Simulation summary

When Fe3Ni2 (P4/mmm, no. 123) is calculated with r2SCAN, quasi-harmonic to first order, at constant pressure, with the electrons' part, if any, the r2SCAN isobaric heat capacity at 300 K is 119.5 J/(mol K).
When schiavinatoite (NbBO4) is calculated with r2SCAN, quasi-harmonic to first order, at constant pressure, with the electrons' part, if any, the r2SCAN isobaric heat capacity at 300 K is 90.0 J/(mol K).
We ran r2SCAN, quasi-harmonic to first order, at constant pressure, with the electrons' part, if any on AlTaO4 (aluminum tantalate) (I4_1md, no. 109) and found that its r2SCAN isobaric heat capacity at 300 K is 106.8 J/(mol K). When AlTaO4 (C2/m) is measured, the heat capacity is 97.08 J/(mol K) (polycrystal, 273 K, DSC).
When Bi2Mg4O9 (P-3c1, no. 165) is calculated with r2SCAN, quasi-harmonic to first order, at constant pressure, with the electrons' part, if any, the r2SCAN isobaric heat capacity at 300 K is 291 J/(mol K).
When NaHoGeO4 (Pnma) is calculated with r2SCAN, quasi-harmonic to first order, at constant pressure, with the electrons' part, if any, the r2SCAN isobaric heat capacity at 300 K is 137.2 J/(mol K).
When Zr2Mo2C3 (C2/m, no. 12) is calculated with r2SCAN, quasi-harmonic to first order, at constant pressure, with the electrons' part, if any, the r2SCAN isobaric heat capacity at 300 K is 135.8 J/(mol K).
We ran r2SCAN, quasi-harmonic to first order, at constant pressure, with the electrons' part, if any on LiBa2Fe2N3 (C2/c, no. 15) and found that its r2SCAN isobaric heat capacity at 300 K is 168.0 J/(mol K).
When Hf3GeN (Cmcm, no. 63) is calculated with r2SCAN, quasi-harmonic to first order, at constant pressure, with the electrons' part, if any, the r2SCAN isobaric heat capacity at 300 K is 114.0 J/(mol K).
When ZnScGaS4 (I-4, no. 82) is calculated with r2SCAN, quasi-harmonic to first order, at constant pressure, with the electrons' part, if any, the r2SCAN isobaric heat capacity at 300 K is 156.8 J/(mol K).
When olivine-type CaYGaO4 is calculated with r2SCAN, quasi-harmonic to first order, at constant pressure, with the electrons' part, if any, the r2SCAN isobaric heat capacity at 300 K is 139.3 J/(mol K).
When Li4PbO4 (lithium orthoplumbate) (Cmcm, no. 63) is calculated with r2SCAN, quasi-harmonic to first order, at constant pressure, with the electrons' part, if any, the r2SCAN isobaric heat capacity at 300 K is 171.0 J/(mol K).
We ran r2SCAN, quasi-harmonic to first order, at constant pressure, with the electrons' part, if any on AlSbO4 (aluminum antimonate) (P2/c, no. 13) and found that its r2SCAN isobaric heat capacity at 300 K is 102.6 J/(mol K).
We ran r2SCAN+rVV10, quasi-harmonic to first order, at constant pressure, with the electrons' part, if any on La3MgO (Pm-3m, no. 221) and found that its r2SCAN isobaric heat capacity at 300 K is 122.0 J/(mol K).
When La2NiOs3 (R-3m) is calculated with r2SCAN, quasi-harmonic to first order, at constant pressure, with the electrons' part, if any, the r2SCAN isobaric heat capacity at 300 K is 150.0 J/(mol K).
When ScSbO4 (P2_1/c, no. 14) is calculated with r2SCAN, quasi-harmonic to first order, at constant pressure, with the electrons' part, if any, the r2SCAN isobaric heat capacity at 300 K is 111.0 J/(mol K).
When LaSbSiO6 (P-6c2, no. 188) is calculated with r2SCAN, quasi-harmonic to first order, at constant pressure, with the electrons' part, if any, the r2SCAN isobaric heat capacity at 300 K is 158.4 J/(mol K).